{"compound": "tetragonal strontium rhodium aluminum silicide SrRhAl4Si2", "space_group": "#123", "method": "r²SCAN", "states at the Fermi level per eV per atom of its element (Sr 4d)": 0.15, "states at the Fermi level per eV per atom of its element (Rh 4d)": 0.11, "states at the Fermi level per eV per atom of its element (Al 3p)": 0.19, "states at the Fermi level per eV per atom of its element (Si 3p)": 0.15}
{"compound": "orthorhombic rhodium sulfide Rh2S3", "space_group": "#60", "method": "GGA-PBE", "lattice constant a [Å]": 8.539, "lattice constant b [Å]": 6.037, "lattice constant c [Å]": 6.183, "experiment": "a = 8.462, b = 5.985, c = 6.138 Å (diffraction, on the paper's own axes)"}
{"compound": "monoclinic Rb4Te3Se", "space_group": "#6", "method": "GGA-PBEsol", "extinction coefficient at 193 nm": 1.509}
{"compound": "tetragonal Cs2ThP2O8", "space_group": "#141", "method": "r2SCAN shifted to the HSE06 gap", "refractive index at long wavelengths": 1.67, "electronic permittivity": 2.78, "refractive index at 589 nm": 1.68, "birefringence at long wavelengths": 0.016, "birefringence at 589 nm": 0.017, "Abbe number": 61}